Calculated properties

compound; symmetry; system; experiment; functional; remark; result
ordered Cd0.2Zn0.8Te0.8Se0.2; Imm2; Te 3d core level, reference: NiTe2, in space group 164; -; r2SCAN; -; "binding energy relative to the valence band maximum 572.27 eV; shift in binding energy -0.35 eV; core-level shift in the initial-state approximation -1.37 eV; screening correction to the initial-state core-level shift 1.02 eV"
La-Sc-Zn compound La4ScZn5; P4/mmm; -; -; r2SCAN; -; "elastic stiffness constant C11 67.1 GPa; elastic stiffness constant C12 43.7 GPa; elastic stiffness constant C13 44.5 GPa; elastic stiffness constant C33 73.2 GPa; elastic stiffness constant C44 31.0 GPa; elastic stiffness constant C66 43.6 GPa"
WO2F; C2/c; -; -; r²SCAN+U shifted to the HSE06 gap; -; "refractive index in the long-wavelength limit 2.62; optical dielectric constant 6.87; birefringence in the long-wavelength limit 1.186; birefringence at a wavelength of 589 nm 0.045; lowest photon energy with direct absorption coefficient α_dir ≥ 1 μm⁻¹ 1.68 eV; calculated optical absorption onset relative to E_g 1.51 eV"
Cu4ZnFeGe2S8; Amm2; -; -; r2SCAN; -; "elastic stiffness constant C44 49.2 GPa; elastic stiffness constant C55 49.2 GPa; elastic stiffness constant C66 20.3 GPa"
barium magnesium molybdenum oxide Ba2MgMoO6; Fm-3m; -; band gap 2.7 eV (powder, diffuse reflectance); DD-r²SCANH with spin-orbit coupling; -; calculated band gap E_g 4.21 eV
Cd-Ag-Zn compound Cd2AgZn; Pm; -; -; r2SCAN; -; lowest zone-center optical phonon frequency (negative if imaginary) 48.25 1/cm
ordered LaPd2Sn0.5Si1.5; P-4m2; -; -; r2SCAN; -; "La 5d PDOS at E_F (states/eV/La atom) 0.82; La 4f PDOS at E_F (states/eV/La atom) 0.096; Pd 4d PDOS at E_F (states/eV/Pd atom) 0.30; Sn 5s PDOS at E_F (states/eV/Sn atom) 0.078; Sn 5p PDOS at E_F (states/eV/Sn atom) 0.33; Si 3p PDOS at E_F (states/eV/Si atom) 0.54"
Ti-Fe-Pd compound TiFe4Pd; F-43m; -; -; r2SCAN; -; "absorptive part of the interband relative permittivity at 0.5 eV 67; absorptive part of the interband relative permittivity at 0.75 eV 60; absorptive part of the interband relative permittivity at 1 eV 61; absorptive part of the interband relative permittivity at 1.25 eV 42; absorptive part of the interband relative permittivity at 1.5 eV 42; absorptive part of the interband relative permittivity at 2 eV 25"
amorphous Zr94Hf6 oxide; -; -; -; r²SCAN+rVV10; a learned potential made the glass; "Born effective charge averaged over Hf atoms 5.05 e; Born effective charge averaged over O atoms -2.60 e; Born effective charge averaged over Zr atoms 5.20 e"
InAl3N4; Cm; O on N's site, site 2a at 0.42 0 0.73, in equilibrium with the phases into which the crystal would decompose; -; r²SCAN with HSE06 band edges; further charges may be stable; defect formation energy E^f for a mid-gap Fermi level 0.10 eV
Pt8Si; I4/mmm; -; -; SOGGA; -; DOS near E_F (about ±0.4 eV) 0.869 states/eV per atom
Sc-Mg-Sn compound ScMg2Sn3; Cmmm; -; -; r2SCAN; -; "absolute value of eQV_zz/h at the magnesium nucleus 1.64 MHz; frequency of the uppermost Mg NQR line 0.488 MHz"
BaMo0.5Nb0.5O3; Pm-3m; random alloy; -; r²SCAN+U; -; "alloy formation energy relative to the end members -87.4 meV/atom; solid-solution interaction parameter W -1.748 eV per shared site; density ρ 6.67 g/cm3; deviation from Vegard's law, (V − V_Vegard)/V_Vegard 1.9 %"
thorium nickel arsenide ThNiAs; I4_1md; -; -; r2SCAN; -; "absorptive part of the interband relative permittivity at 0.5 eV 24; absorptive part of the interband relative permittivity at 0.75 eV 26; absorptive part of the interband relative permittivity at 1 eV 21; absorptive part of the interband relative permittivity at 1.25 eV 24; absorptive part of the interband relative permittivity at 1.5 eV 17; absorptive part of the interband relative permittivity at 2 eV 18"
tantalum rhodium aluminum carbide Ta3RhAl2C; Fd-3m; -; -; r2SCAN; -; "minimum tantalum–carbon bond distance d_min 2.19 Å; minimum rhodium–aluminum bond distance d_min 2.53 Å"
rhenium technetium carbide ReTcC; P6_3mc; -; -; r2SCAN; -; K_0 394 GPa
KMgBr2Cl; P2_1/m; -; -; r2SCAN; -; "one-dimensional root-mean-square displacement of bromine at 0 K 5.0 pm; one-dimensional root-mean-square displacement of bromine at 300 K 13.4 pm"
gold antimonide Au2Sb3; R-3m; -; -; r2SCAN; -; "σ_abs/V for a small spherical nanoparticle in water at λ = 400–700 nm 5.5 μm²/μm³; σ_abs/V for a small spherical nanoparticle in water at λ = 700–1350 nm 1.7 μm²/μm³"
CaAl2Si2-type BaCd2As2; P-3m1; at 300 K; -; r²SCAN+rVV10; -; "cubic anharmonic force as a percentage of the harmonic force at classical thermal displacements 23; percentage share of four-phonon interactions in the scattering of heat-conducting phonons 9; percentage contribution of tunneling to thermal conductivity 2"
PdAu; R-3m; +3% biaxial strain in the (11-20) plane; -; r²SCAN+rVV10; -; calculated band gap E_g 0.00 eV
alpha-BiFeO3; -; -; -; r²SCAN+U; -; "hole eff. mass (ab plane) 1.4 m₀; c-axis hole mass m_h,c 3.4 m₀"
Ti-Au-In compound Ti3Au4In; P4/mmm; -; -; r2SCAN; -; "unscreened free-carrier plasma energy ħω_p 4.19 eV; minimum unscreened plasma energy over polarizations 3.54 eV; energy of the lowest plasmon mode 11.62 eV; localised surface plasmon Q factor (−ε_1/ε_2) for 633 nm light 0.20; α_s (opaque sample) 42 %; VLT (10 nm film) 29 %"
HgxSr1−xSe (x = 0.971); F-43m; statistically disordered mixed crystal; -; HSE06; -; calculated band gap E_g 0.00 eV
hafnium zirconium tantalum sulfide HfZrTaS6; Cm; 2D sheet, 1 layer; -; rev-vdW-DF2; doubtful; WF 5.46 eV
La-In-Ga compound La8In2Ga; Immm; -; -; r2SCAN; -; "average net Bader charge per La atom 0.67 e; average net Bader charge per In atom -1.76 e; average net Bader charge per Ga atom -1.86 e"
ordered Mg0.75Zn0.25Cu2; Cm; substitutional Ag on the Cu site (site 3 of 4), 1 in 24; -; PBEsol; -; ΔE_sub 0.29 eV
Ca-Rh-Bi compound Ca3RhBi3; C2/m; -; -; r²SCAN+rVV10; -; ρλ along the worst axis 68.2 ×10⁻¹⁶ Ω m²
MgB9N; R-3m; B 1s core level; -; HSE06; -; binding energy relative to the valence band maximum 186.81 eV
Sr-Cu-Sn compound SrCu4Sn2; I4/mcm; -; -; r2SCAN; -; "average net Bader charge per Sr atom 1.36 e; average net Bader charge per Cu atom -0.23 e; average net Bader charge per Sn atom -0.21 e"
HfTa4Nb; P-3m1; -; -; r2SCAN; -; "spectral extent of optical hyperbolicity 0.00 eV; ⟨ε_2^inter⟩ (800–2500 nm) 23"
tantalum nitride Ta4N3; I4/mmm; +2.4% uniaxial strain along [001], other dimensions held; -; r2SCAN; -; "DOS near E_F (about ±0.2 eV) 0.270 states/eV per atom; strain-induced change in total energy 12.21 meV/atom; applied uniaxial stress (σ > 0 for tension) 13.12 GPa"
Ti-Mo-Ir compound Ti3MoIr2; P-3m1; -; -; r2SCAN; -; K_0 233 GPa